First-principles data

Crystal	Space group	Case	Method	Remark	Result	observed
Cu2ZnSnS4	P-42c	at 300 K	r²SCAN	-	lattice thermal conductivity along the a axis 9.2 W/m-K; κ_ph ∥ b 9.2 W/m-K; lattice part of the thermal conductivity along c 9.5 W/m-K	Cu2ZnSnS4 (I-4): thermal conductivity 5.1 W/(m K) (single crystal, 295 K, 3-omega method), thermal conductivity 4.72 W/(m K) (300 K)
La4Si2O7S3	I4_1/amd	for T = 600 K	r²SCAN	-	phononic part of the thermal conductivity 1.1 W/m-K; k_L (no isotope scattering) 1.1 W/m-K; phonon thermal conductivity κ_ph in grains of size 100 nm 1.0 W/m-K; lattice thermal diffusivity 0.48 mm²/s; C_V 2.29 MJ/(m³ K); anharmonic phonon line width in % of frequency (heat-capacity-weighted average) 4.9	-
BaPb2BrF5	P4/nmm	at 300 K	r²SCAN	-	phononic part of the thermal conductivity 0.94 W/m-K; k_L (no isotope scattering) 0.95 W/m-K; phonon thermal conductivity κ_ph in grains of size 100 nm 0.87 W/m-K; lattice thermal diffusivity 0.47 mm²/s; C_V 2.02 MJ/(m³ K); anharmonic phonon line width in % of frequency (heat-capacity-weighted average) 7.2	-
CePdBi	F-43m	at 600 K	r²SCAN+rVV10	-	phononic part of the thermal conductivity 1.8 W/m-K; k_L (no isotope scattering) 1.8 W/m-K; phonon thermal conductivity κ_ph in grains of size 100 nm 1.5 W/m-K; lattice thermal diffusivity 1.2 mm²/s; C_V 1.55 MJ/(m³ K); anharmonic phonon line width in % of frequency (heat-capacity-weighted average) 2.5	-
gallium orthoniobate (GaNbO4)	Pnc2	for T = 600 K	r²SCAN	-	lattice thermal conductivity along the a axis 3.5 W/m-K; κ_ph ∥ b 3.2 W/m-K; lattice part of the thermal conductivity along c 2.2 W/m-K	-
MgGa4O7	C2/c	at 600 K	r²SCAN	-	lattice thermal conductivity along the a axis 3.0 W/m-K; κ_ph ∥ b 2.4 W/m-K; lattice part of the thermal conductivity along c 4.4 W/m-K	-
orthorhombic NaTaO3	Pnma	at 600 K	r²SCAN	-	phononic part of the thermal conductivity 2.7 W/m-K; k_L (no isotope scattering) 2.7 W/m-K; phonon thermal conductivity κ_ph in grains of size 100 nm 2.6 W/m-K; lattice thermal diffusivity 0.81 mm²/s; C_V 3.31 MJ/(m³ K); anharmonic phonon line width in % of frequency (heat-capacity-weighted average) 7.8	-
LaGaOS2	Pbcm	for T = 600 K	r²SCAN	-	phononic part of the thermal conductivity 1.4 W/m-K; k_L (no isotope scattering) 1.4 W/m-K; phonon thermal conductivity κ_ph in grains of size 100 nm 1.3 W/m-K; lattice thermal diffusivity 0.67 mm²/s; C_V 2.14 MJ/(m³ K); anharmonic phonon line width in % of frequency (heat-capacity-weighted average) 4.3	-
LaS2	Pnma	at 300 K	r²SCAN	-	lattice thermal conductivity along the a axis 3.0 W/m-K; κ_ph ∥ b 2.6 W/m-K; lattice part of the thermal conductivity along c 3.0 W/m-K	-
pyrochlore LHO	Fd-3m	for T = 300 K	r²SCAN	-	phononic part of the thermal conductivity 2.9 W/m-K; k_L (no isotope scattering) 2.9 W/m-K; phonon thermal conductivity κ_ph in grains of size 100 nm 2.2 W/m-K; lattice thermal diffusivity 1.2 mm²/s; C_V 2.36 MJ/(m³ K); anharmonic phonon line width in % of frequency (heat-capacity-weighted average) 4.2	-
LuSBr	Pmmn	for T = 600 K	r²SCAN+rVV10	-	phononic part of the thermal conductivity 2.0 W/m-K; k_L (no isotope scattering) 2.0 W/m-K; phonon thermal conductivity κ_ph in grains of size 100 nm 1.6 W/m-K; lattice thermal diffusivity 1.3 mm²/s; C_V 1.48 MJ/(m³ K); anharmonic phonon line width in % of frequency (heat-capacity-weighted average) 3.4	-
Mn3AlTe6	Pm	for T = 300 K	r²SCAN+rVV10	metallic, and in good metals electrons carry most of the heat; the lattice part leaves out scattering by electrons, so may be too high	lattice thermal conductivity along the a axis 1.3 W/m-K; κ_ph ∥ b 2.5 W/m-K; lattice part of the thermal conductivity along c 0.89 W/m-K	-